First-principles data

According to a Pourbaix diagram (r²SCAN, with tabulated energies of ions and oxides), ordered MgSe0.5S0.5 (Pmmn) (pH: 7) has a driving force to decompose in water at pH 7 and 1.23 V of 4.23 eV per atom, a share of its atoms other than O and H that dissolve or leave as gas at pH 7 and 1.23 V of 100 % and a volume of the solids with oxygen that it turns into at pH 7 and 1.23 V, over its own of 0.0.